PBE0 gives the Zr-F pair (Zr_Si–F_i) in α-quartz O2Si [#154] (remark: Zr_Si–F_i(+1) can rearrange into a lower defect; Zr_Si–F_i can rearrange into a lower defect; the host may rearrange around Zr_Si–F_i(+1); F_i(+1) can rearrange into a lower defect; F_i can rearrange into a lower defect) an E_bind (Zr_Si[0] + F_i[+1] ⇌ (Zr_Si–F_i)[+1], positive = bound) of 0.83 eV. r2SCAN meta-GGA predicts that rock salt MgS [#225] has a mean force-constant self-term for Mg of 78 N/m and a mean force-constant self-term for S of 109 N/m. r2SCAN meta-GGA predicts that triclinic Na2O4Rb [#1] has a net spin moment of 0.1 μ_B/atom. r2SCAN meta-GGA predicts that monoclinic V3Ni7 intermetallic [#12] has a calculated VBM–CBM gap of 0.0 eV. r²SCAN+rVV10 predicts that the TiSi2(010) (Cmcm)/AlGaAs2(001) (P-4m2) [zincblende (100)] interface has a shortest nearest-neighbour distance across the interface of 2.53 Å and a dipole-induced potential shift at the interface of -0.696 eV. r2SCAN meta-GGA gives cubic Cu2O4Se [#198] a net magnetization of 0.13 T. Measurements on Cu2O4Se (P213) find a net moment of 0.143 μB/atom (at 2 K, by SQUID magnetometry, on a single crystal). DFT (PBEsol) predicts that CaIrO3-type Al2O3 (at 1.5 gigapascals) has an electron effective mass m* of 0.36 m₀. r2SCAN meta-GGA predicts that Ta2Ni3S8 [Pbam] (at 300 K) has a phonon frequency below which 50% of the heat is carried of 57 cm⁻¹ and a phonon frequency below which 90% of the heat is carried of 143 cm⁻¹. r²SCAN with HSE06 band edges predicts that H vacancy in Y(BH4)3 [Fm-3c] has an E(+1/0) - E_VBM of 3.84 eV, an E_CBM - E(+1/0) of 2.05 eV, an E(0/−1) - E_VBM of 5.38 eV and an E_CBM - E(0/−1) of 0.51 eV. r2SCAN meta-GGA predicts that orthorhombic BaCu2S4Si [#23] has an E(VB) − E(VB−1) of 1.19 eV. DFT (PBEsol) predicts that monoclinic BaCF [#12] has a formation energy of -1.9 eV/atom. r2SCAN meta-GGA predicts that tetragonal scandium manganese silicide ScMn2Si2 [#139] (remark: doubtful) has an elastic tensor component C44 of 91.39 GPa and a ν (Hill average) of 0.248. r2SCAN meta-GGA gives monoclinic yttrium zirconium aluminum nitride Y2Zr4Al3N3 [#15] a Fermi-level DOS projected onto Y 4d orbitals (per eV per Y atom) of 0.49, a Fermi-level DOS projected onto Zr 4d orbitals (per eV per Zr atom) of 0.58, a Fermi-level DOS projected onto Al 3p orbitals (per eV per Al atom) of 0.17 and a Fermi-level DOS projected onto N 2p orbitals (per eV per N atom) of 0.072. rev-vdW-DF2 predicts that trigonal Cl2FN3Sr6 [#164] has a ρ_calc of 4.26 g/cm3 and a formation energy ΔE_cp relative to the most competing phases of 3 meV per atom. r2SCAN meta-GGA predicts that rhombohedral V7Al intermetallic [#166] has a d(log moment)/d(log volume) of 16.5 and a bulk modulus under hydrostatic loading of 128 GPa. DFT (PBEsol) gives tetragonal lanthanum zinc phosphide LaZn2P2 [#139] an electronic density of states near the Fermi level (within about 0.2 eV) of 0.287 states/eV per atom, a VRH shear modulus G of 44.14 GPa, an E_VRH of 113.6 GPa, an elastic tensor component C11 of 182.2 GPa, an elastic tensor component C12 of 53.05 GPa and an elastic tensor component C13 of 47.58 GPa. r²SCAN+rVV10 gives monoclinic F5O2Sn [#5] a net magnetization of 0.11 T. HSE06 + SOC predicts that α-SSn [#62] has an intrinsic charge-carrier density (n_i, 600 K) of 5.7e+14 cm^-3 and an intrinsic charge-carrier density (n_i, 900 K) of 4.8e+16 cm^-3. r²SCAN+rVV10 gives triclinic C16H8F8I4S2 [#2] a minimum carbon–hydrogen bond distance d_min of 1.09 Å, a minimum carbon–fluorine bond distance d_min of 1.33 Å, a distance between nearest carbon atoms of 1.39 Å, a minimum carbon–sulfur bond distance d_min of 1.81 Å and a minimum carbon–iodine bond distance d_min of 2.09 Å. r²SCAN + SOC gives p-type carriers in chalcopyrite AlLiTe2 a maximum PF/τ at 300 K of 8.5 ×10¹⁰ W/(m K² s), a maximum PF/τ at 600 K of 25 ×10¹⁰ W/(m K² s) and a maximum PF/τ at 900 K of 37 ×10¹⁰ W/(m K² s). r²SCAN+rVV10 gives rhombohedral strontium calcium arsenide SrCa8As6 [#148] a maximum phonon wavenumber of 264 cm⁻¹, a maximum ω_LO(Γ) of 264 cm⁻¹, an arithmetic mean of the phonon frequencies of 150 cm⁻¹, a Debye characteristic temperature from the first moment of the phonon spectrum of 288 K, a widest gap in the phonon density of states of 0 cm⁻¹ and a zero-point energy of 27.9 meV per atom. r2SCAN meta-GGA predicts that CaMg6Cu6 [Immm] has a distance between nearest copper atoms of 2.59 Å, a minimum magnesium–copper bond distance d_min of 2.68 Å and a minimum calcium–magnesium bond distance d_min of 3.08 Å. r2SCAN meta-GGA gives β-CO3Rb2 an electron effective mass m* of 0.59 m₀. derived from the RPA on formation and cohesion (on r²SCAN's orbitals) predicts that LaB3O6 [C2/c] has an E_form(RPA) normalised by the number of O atoms of -4.99 eV.